Calculated properties

Compound	Space group	Case	Theory	Atomic volume [Å³/atom]	expt.
CaLaCoAlO6	R3	-	r2SCAN+U	10.5	-
rhombohedral CsGeCl3	R3m	-	r2SCAN+rVV10	30.8	-
NaNO2	Imm2	-	PET-MAD-S 1.6 (machine-learned potential)	13.0	volume 13.00 Å³/atom (30 K, diffraction)
intermetallic Cs3KPd	Pm-3m	-	PBE	71.8	-
4H-ZnS	-	-	PBE	20.2	volume 19.81 Å³/atom (4-layer polytype, diffraction)
Na2Pt3S4	Fmmm	-	r2SCAN	21.1	-
intermetallic AgCu2Sn	P-6m2	-	PET-OMat-S (machine-learned potential)	18.3	-
BaBiAuO2	P21/m	-	r2SCAN+rVV10	22.0	-
intermetallic Ni3SnIn2	P-6m2	-	MACE-MPA-0 (machine-learned potential)	17.5	-
Li3Sb (lithium antimonide)	Fm-3m	-	PET-MAD-S 1.6 (machine-learned potential)	17.5	volume 17.75 Å³/atom (diffraction)
BiAl3Zn2Ba4K	P-6m2	-	r2SCAN	32.0	-
hexagonal diamond Si	P63/mmc	+1% uniaxial strain along [11-20]	MACE-MPA-0 (machine-learned potential)	20.7	unstrained Si (Fd-3m): volume 20.02 Å³/atom (298 K, diffraction)
CuNbS2 (copper niobium sulfide)	P6_3/mmc	treated as non-magnetic	PBE	18.1	-
intermetallic Sr8NiSn	P-6m2	-	r2SCAN	48.6	-
Rb2BiTaO6 (rubidium bismuth tantalum oxide)	Fm-3m	-	HSE06	13.8	-
intermetallic Y6NiTl2	Immm	-	r2SCAN	28.0	-
3C-SiC	F-43m	+0.8% uniaxial strain along [110]	EDIP (force field)	10.4	unstrained SiC (F-43m): volume 10.35 Å³/atom (diffraction)
Ba2HfS4 (barium hafnium sulfide)	I4/mmm	-	r2SCAN	27.6	-
Tl2HgSnSe4 (thallium mercury tin selenide)	I-42m	-	r2SCAN+rVV10	27.9	-
In	I4/mmm	-	PBEsol	25.6	volume 25.49 Å³/atom (diffraction)
CuInTe2	I-42d	-	r2SCAN+rVV10	29.8	volume 29.33 Å³/atom (diffraction)
SrAl2Ge2	P-3m1	-	MACE-MPA-0 (machine-learned potential)	23.4	-
Tl2MnFe2S5 (thallium manganese iron sulfide)	Imm2	-	r2SCAN	22.6	-
intermetallic BaCdBi	P-6m2	-	r2SCAN+rVV10	35.6	-